Simulation summary

Within r²SCAN, 3R delafossite CuO2Y (remark: doubtful: it includes the strain energy of another functional's geometry) is found to have a formation enthalpy of -2.64 eV atom⁻¹.

BiMo2O8Tl [Pccm, no. 49] was studied in r²SCAN, where its m*_DOS,e equals 1.70 mₑ, its m*e along the lightest axis equals 0.34 mₑ, its electron effective mass in the heaviest direction equals 5.02 mₑ, its energy separation to the next conduction band at the CBM equals 0.72 eV, its m*_DOS,h equals 1.41 mₑ and its hole effective mass in the lightest direction equals 0.38 mₑ.

Within r²SCAN, PbLaSe [P4/nmm] is found to have a formation enthalpy of -1.48 eV atom⁻¹.

the IrLi2(10-10) surface [P6/mmm, no. 191] was studied in PBE, where its surface energy γ equals 0.89 J m⁻².

rock-salt CaS [Fm-3m] (at 1 GPa) was studied in r²SCAN, where its directional harmonic mean hole mass ⟨1/mh*⟩⁻¹ equals 0.505 mₑ.

Within PBE, merenskyite (palladium ditelluride) (+0.8% equibiaxial strain in (0001)) is found to have an average DOS within approximately ±0.2 eV of the Fermi level of 0.469 states/eV per atom and a ⟨vF⟩ of 6.947 10⁵ m/s.

AuCl2K [I4/mcm, no. 140] was studied in r²SCAN, where its crystal density equals 4.53 g/cc, its energy above the lowest-energy combination of other phases equals 36 meV atom⁻¹ and its E_coh equals 2.99 eV atom⁻¹.

Within r2SCAN+rVV10, CoCs2F6Pd [Fm-3m, no. 225] is found to have a largest atom-resolved magnetic moment of 2.50 Bohr magnetons and a volume magnetization μ0M of 0.08 T.

Within PBEsol, Lu (lutetium) [P63/mmc, no. 194] (+2% equibiaxial strain in (0001)) is found to have a lowest Γ-point phonon frequency excluding acoustic modes (imaginary reported as negative) of 74.89 cm-1, a basal-plane resistivity due to electron-phonon scattering at 300 K of 52.84 μΩ-cm, a c-axis electron-phonon resistivity at 300 K of 22.72 μΩ-cm, an electron-phonon mass enhancement parameter λ of 0.527 and a 300 K electron mean free path of 2.911 nm. In experiments on unstrained Lu (P63/mmc), the resistivity is 76.6 μΩ cm (in the basal plane, 295 K, handbook value), the resistivity is 34.7 μΩ cm (along c, 295 K, handbook value) and the electron–phonon coupling constant is 0.31.

Within HSE06, AgKTe [P63/mmc, no. 194] is found to have a calculated E_gap of 1.42 eV.

Bi2O3 (bismuth oxide) [R-3c, no. 167] was studied in r2SCAN+rVV10, where its net magnetic moment μ equals 0.00 μ_B/atom.

Within r²SCAN, cubic FeSbV is found to have a crystal density of 7.56 g/cc, an E_coh of 4.09 eV atom⁻¹ and a Fermi-level density of states of 0.22 per eV per atom.

ZrTa2Mo [Fm-3m] was studied in r2SCAN+rVV10, where its formation enthalpy equals 0.08 eV atom⁻¹.

AgO3Pb [Im-3, no. 204] was studied in r²SCAN, where its net magnetic moment μ equals 0.00 μ_B/atom.

BAs, doped with 10^19 cm⁻³ Be, grown at 900 °C with anion share 1 was studied in VASP (PBEsol) (remark: an upper limit), where its log10 of the compensating charge density in cm⁻³ equals 12.

Within r2SCAN+rVV10, Mg2P2Zn [P3m1, no. 156] is found to have a crystal density of 3.22 g/cc, an energy above the lowest-energy combination of other phases of 12 meV atom⁻¹ and an E_coh of 3.12 eV atom⁻¹.

Al2C2Mo3Ti [P3m1, no. 156] was studied in SevenNet-l3i5 (machine-learned potential), where its average volume per atom equals 13.6 A^3/atom.

Within PBE+D3(BJ), the Al2NP(11-20) surface [R3m, no. 160] (thickness t = 8.6 Å) is found to have an E_vac − E_VBM of 4.97 eV.

ClCuSeTe [P21/c, no. 14] was studied in r2SCAN+D4, where its formation enthalpy equals -0.39 eV atom⁻¹.

Within PET-OMat-S (machine-learned potential), Al2AsP [Pm, no. 6] is found to have a lowest Γ-point phonon frequency excluding acoustic modes (imaginary reported as negative) of 68.81 cm-1.

K2S [Fm-3m] was studied in PBEsol, where its average volume per atom equals 33.0 A^3/atom. In experiments on it, the volume is 33.65 Å³/atom (diffraction).

Within r2SCAN+rVV10, LiTl2Br3 [Cmcm] is found to have a formation enthalpy of -1.20 eV atom⁻¹.

Ga2Te3Y4 [P-3m1, no. 164] was studied in r2SCAN+rVV10, where its average volume per atom equals 26.2 A^3/atom.

In4PSi [P-3m1, no. 164] was studied in PBEsol, where its crystal density equals 6.11 g/cc and its Fermi-level density of states equals 0.33 per eV per atom.